Calculated properties

α-Mg2SiO4 | RPBE | aggregate shear modulus 67.8 GPa | Young's modulus (isotropic average) 168 GPa | Poisson's ratio of a randomly oriented polycrystal 0.241 | C11 170 GPa | C12 61.7 GPa | C13 52.9 GPa [measured: shear modulus = 81.8 GPa (forsterite, 298 K, resonance ultrasonic spectroscopy), Young's modulus = 201 GPa (orthorhombic, 293 K, polycrystal average from single-crystal data), Poisson's ratio = 0.242 (forsterite)]
B2 MgAg (space group Pm-3m, no. 221) | HSE06+D3 | aggregate shear modulus 37.1 GPa | Young's modulus (isotropic average) 96.3 GPa | Poisson's ratio of a randomly oriented polycrystal 0.296 | C11 100 GPa | C12 67.8 GPa | C13 67.8 GPa [measured: C11 = 84 GPa (B2, single crystal, 298 K), C12 = 56.4 GPa (at 300 K, by ultrasonic pulse-echo, on a single crystal)]
GaP (gallium phosphide) | optB86b-vdW | aggregate shear modulus 51.3 GPa | Young's modulus (isotropic average) 127 GPa | Poisson's ratio of a randomly oriented polycrystal 0.235 | C11 128 GPa | C12 55.6 GPa | C13 55.6 GPa [measured: shear modulus = 56.5 GPa, Young's modulus = 140 GPa, Poisson's ratio = 0.31 (single crystal), C11 = 140.5 GPa (cubic), C12 = 62.5 GPa (cubic, single crystal)]
spinel MnFe2O4 | r²SCAN+rVV10 | aggregate shear modulus 60.9 GPa | Young's modulus (isotropic average) 164 GPa | Poisson's ratio of a randomly oriented polycrystal 0.344 | C11 228 GPa | C12 148 GPa | C13 148 GPa
α-Ca | optB86b-vdW | aggregate shear modulus 7.67 GPa | Young's modulus (isotropic average) 20.1 GPa | Poisson's ratio of a randomly oriented polycrystal 0.308 | C11 22.5 GPa | C12 14.9 GPa | C13 14.9 GPa [measured: shear modulus = 8 GPa, Young's modulus = 20.7 GPa, Poisson's ratio = 0.31 (polycrystal, 295 K), C11 = 27 GPa, C12 = 18.2 GPa]
ScAlO3 perovskite (space group Pnma, no. 62) | r²SCAN | aggregate shear modulus 132 GPa | Young's modulus (isotropic average) 331 GPa | Poisson's ratio of a randomly oriented polycrystal 0.259 | C11 460 GPa | C12 159 GPa | C13 140 GPa [measured: shear modulus = 140 GPa (perovskite, isotropic aggregate value)]